* dilute Sn in Ag (620 °C, −1.5 GPa): VASP (PBE) (remark: positive pressure is hydrostatic tension) solute–vacancy pair binding energy (E_bind) 0.265 eV, migration barrier for solute–vacancy exchange 0.463 eV, frequency prefactor 1.90 THz, log10 of the impurity diffusion coefficient in cm² s⁻¹ -9.828
* Cs2LiAlCl6 (space group Fm-3m): DFT-PBEsol low-frequency dielectric constant 16.3
* Na3LiCl4 (space group Pm-3m): DFT-PBEsol bulk elastic modulus 27 GPa
* pyrochlore AlF3: HISS band gap calculated with HISS 11.68 eV, calculated smallest vertical gap relative to the band gap E_g, both from HISS 0.42 eV; vs experiment: AlF3 (R-3c): band gap 11.0 eV (approximate value)
* zincblende AlP (space group F-43m): DFT-PBEsol low-frequency dielectric constant 10.5; vs experiment: static permittivity 9.8 (compilation)
* IrReO4 (space group Cmmm): DFT-PBEsol density 11.43 g/cm3, DOS at E_F 0.38 per eV per atom
* epsilon-ZrH2, at 10 GPa: DFT (LDA) atomic volume 8.2 Å³ per atom; vs experiment: ZrH2 (I4/mmm) at ambient pressure: volume 9.13 Å³/atom (diffraction)
* LiTi3Ga4 (space group P-4m2): DFT (r2SCAN) density 5.66 g/cm3, formation energy with respect to competing phases 155 meV per atom, E_coh per atom 3.71 eV atom⁻¹, DOS at E_F 0.37 per eV per atom
* cubic SrF2 (space group Fm-3m), -1.2% biaxial strain in the (110) plane: DFT-PBEsol low-frequency dielectric constant 6.9; vs experiment: unstrained SrF2 (Fm-3m): static permittivity 6.5 (300 K, 500 Hz to 100 GHz)
* PdS (space group P42/mmc): DFT (r2SCAN) ΔH_f -0.46 eV atom⁻¹; vs experiment: PdS (P42/m): formation enthalpy -75 kJ/mol, or -0.389 eV/atom
* CoCl2 (space group Pa-3): hybrid DFT (HSE06) calculated electronic band gap 3.73 eV; vs experiment: CoCl2 (R-3m): optical gap 3.35 eV (single crystal, charge-transfer absorption edge)
* Y2Ni2Al (space group Immm): r²SCAN+rVV10 density 5.79 g/cm3, formation energy with respect to competing phases -18 meV per atom, E_coh per atom 4.96 eV atom⁻¹, DOS at E_F 0.58 per eV per atom
* PdReCl6 (space group P-31c): r²SCAN+rVV10 density 4.40 g/cm3, formation energy with respect to competing phases -3 meV per atom, E_coh per atom 3.37 eV atom⁻¹
* LiVSi2O6 (space group C2/c): a test of r²SCAN+U's magnetic order (no splitting calculated) mean altermagnetic spin-splitting energy calculated with the HSE06 hybrid functional 0.000 eV
* LiCuO2 (space group C2/m): r²SCAN+rVV10 density 4.66 g/cm3, formation energy with respect to competing phases 30 meV per atom, E_coh per atom 4.15 eV atom⁻¹
* WMoSe4 (space group C2/m), sheet, 2 layers: PBE+D3(BJ) energy of cleavage 0.60 J m⁻²